DFT results

wurtzite magnesium selenide (MgSe) | r2SCAN+rVV10 | equilibrium volume at room temperature: 26.24 A^3/atom | crystal density (300 K): 3.27 g/cm³ | static bulk modulus B_0: 51 GPa | bulk modulus K at T = 0 K: 50 GPa | bulk modulus K at room temperature: 50 GPa | constant-pressure heat capacity at room temperature: 46.0 J/(mol K); vs experiment: MgSe (Fm-3m): bulk modulus 62.8 GPa (powder, energy-dispersive X-ray diffraction under pressure); MgSe (cubic): density 4.2 g/cm³; MgSe (rock salt, Fm-3m): heat capacity 47.98 J/(mol K) (298 K)
Ga2Te5 (digallium pentatelluride) [I4/m, #87] | r2SCAN+rVV10 | equilibrium volume at room temperature: 31.76 A^3/atom | crystal density (300 K): 5.81 g/cm³ | static bulk modulus B_0: 23 GPa | bulk modulus K at T = 0 K: 23 GPa | bulk modulus K at room temperature: 22 GPa | constant-pressure heat capacity at room temperature: 170.1 J/(mol K); vs experiment: density 5.85 g/cm³ (tetragonal)
TiTaC2 [P4/mmm, #123] | r²SCAN | equilibrium volume at room temperature: 10.75 A^3/atom | crystal density (300 K): 9.76 g/cm³ | static bulk modulus B_0: 304 GPa | bulk modulus K at T = 0 K: 298 GPa | bulk modulus K at room temperature: 295 GPa | constant-pressure heat capacity at room temperature: 72.8 J/(mol K)
perovskite calcium tin oxide (CaSnO3) | r²SCAN | equilibrium volume at room temperature: 12.51 A^3/atom | crystal density (300 K): 5.49 g/cm³ | static bulk modulus B_0: 166 GPa | bulk modulus K at T = 0 K: 162 GPa | bulk modulus K at room temperature: 159 GPa | constant-pressure heat capacity at room temperature: 100.0 J/(mol K); vs experiment: volume 12.42 Å³/atom (diffraction), density 5.572 g/cm³ (perovskite type, X-ray cell volume), bulk modulus 163 GPa (high-pressure diffraction)
Nb2SnC MAX phase [P63/mmc] | r²SCAN | equilibrium volume at room temperature: 16.05 A^3/atom | crystal density (300 K): 8.19 g/cm³ | static bulk modulus B_0: 168 GPa | bulk modulus K at T = 0 K: 166 GPa | bulk modulus K at room temperature: 162 GPa | constant-pressure heat capacity at room temperature: 87.2 J/(mol K); vs experiment: density 8.4 g/cm³, bulk modulus 180 GPa (211 MAX phase, hexagonal, powder, 300 K, high-pressure synchrotron XRD in DAC)
Hf2ZrN2 [R-3m, #166] | r²SCAN | equilibrium volume at room temperature: 14.19 A^3/atom | crystal density (300 K): 11.15 g/cm³ | static bulk modulus B_0: 216 GPa | bulk modulus K at T = 0 K: 212 GPa | bulk modulus K at room temperature: 210 GPa | constant-pressure heat capacity at room temperature: 106.0 J/(mol K)
MgGeAs2 [I-42d] | r²SCAN | equilibrium volume at room temperature: 24.82 A^3/atom | crystal density (300 K): 4.13 g/cm³ | static bulk modulus B_0: 59 GPa | bulk modulus K at T = 0 K: 58 GPa | bulk modulus K at room temperature: 58 GPa | constant-pressure heat capacity at room temperature: 92.4 J/(mol K)
Al8SbAs7 [F-43m] | r²SCAN | equilibrium volume at room temperature: 23.82 A^3/atom | crystal density (300 K): 3.76 g/cm³ | static bulk modulus B_0: 72 GPa | bulk modulus K at T = 0 K: 71 GPa | bulk modulus K at room temperature: 71 GPa | constant-pressure heat capacity at room temperature: 355 J/(mol K)
distorted infinite-layer CaFeO2 | r2SCAN+U | equilibrium volume at room temperature: 12.96 A^3/atom | crystal density (300 K): 4.10 g/cm³ | static bulk modulus B_0: 98 GPa | bulk modulus K at T = 0 K: 97 GPa | bulk modulus K at room temperature: 96 GPa | constant-pressure heat capacity at room temperature: 83.6 J/(mol K); vs experiment: CaFeO2 (P4/mmm): volume 12.69 Å³/atom (diffraction)
kesterite Cu2ZnGeS4 [I-4] | r²SCAN | equilibrium volume at room temperature: 18.75 A^3/atom | crystal density (300 K): 4.35 g/cm³ | static bulk modulus B_0: 83 GPa | bulk modulus K at T = 0 K: 81 GPa | bulk modulus K at room temperature: 79 GPa | constant-pressure heat capacity at room temperature: 182.4 J/(mol K); vs experiment: Cu2ZnGeS4 (orthorhombic, Pmn21): density 4.37 g/cm³ (experimental density)
cubic trihafnium tetranitride (Hf3N4) | r²SCAN | equilibrium volume at room temperature: 10.91 A^3/atom | crystal density (300 K): 12.86 g/cm³ | static bulk modulus B_0: 217 GPa | bulk modulus K at T = 0 K: 206 GPa | bulk modulus K at room temperature: 196 GPa | constant-pressure heat capacity at room temperature: 135.1 J/(mol K); vs experiment: volume 10.75 Å³/atom (diffraction), density 13.06 g/cm³ (cubic (c-Hf3N4)), bulk modulus 227 GPa (powder, compression measurements)
Zn5Se4S [R3m, #160] | r²SCAN | equilibrium volume at room temperature: 22.27 A^3/atom | crystal density (300 K): 5.03 g/cm³ | static bulk modulus B_0: 68 GPa | bulk modulus K at T = 0 K: 66 GPa | bulk modulus K at room temperature: 65 GPa | constant-pressure heat capacity at room temperature: 236 J/(mol K)
CuNb2O6 [Pbcn] | r²SCAN | equilibrium volume at room temperature: 11.40 A^3/atom | crystal density (300 K): 5.59 g/cm³ | static bulk modulus B_0: 132 GPa | bulk modulus K at T = 0 K: 126 GPa | bulk modulus K at room temperature: 120 GPa | constant-pressure heat capacity at room temperature: 171.0 J/(mol K); vs experiment: volume 11.26 Å³/atom (diffraction); CuNb2O6 (phase not stated): density 5.6 g/cm³
α-MnS [Fm-3m] | r²SCAN | equilibrium volume at room temperature: 17.51 A^3/atom | crystal density (300 K): 4.12 g/cm³ | static bulk modulus B_0: 84 GPa | bulk modulus K at T = 0 K: 82 GPa | bulk modulus K at room temperature: 80 GPa | constant-pressure heat capacity at room temperature: 47.8 J/(mol K); vs experiment: volume 17.82 Å³/atom (diffraction), density 3990 kg/m³ (298 K), bulk modulus 81 GPa (298 K, isothermal), heat capacity 50 J/(mol K) (298.15 K, evaluated table of thermochemical data)
gallium(III) antimonide-I (GaSb) | r2SCAN+rVV10 | equilibrium volume at room temperature: 28.62 A^3/atom | crystal density (300 K): 5.55 g/cm³ | static bulk modulus B_0: 56 GPa | bulk modulus K at T = 0 K: 55 GPa | bulk modulus K at room temperature: 54 GPa | constant-pressure heat capacity at room temperature: 47.6 J/(mol K); vs experiment: density 5.61 g/cm³ (cubic), bulk modulus 56 GPa (zincblende), heat capacity 48.6 J/(mol K) (zincblende, single crystal, 298 K)
CuAu-type copper indium disulfide (CuInS2) | r²SCAN | equilibrium volume at room temperature: 21.44 A^3/atom | crystal density (300 K): 4.70 g/cm³ | static bulk modulus B_0: 74 GPa | bulk modulus K at T = 0 K: 72 GPa | bulk modulus K at room temperature: 71 GPa | constant-pressure heat capacity at room temperature: 92.4 J/(mol K); vs experiment: CuInS2 (chalcopyrite, I-42d): density 4.75 g/cm³, bulk modulus 71.1 GPa; CuInS2 (I-42d): volume 21.20 Å³/atom (diffraction)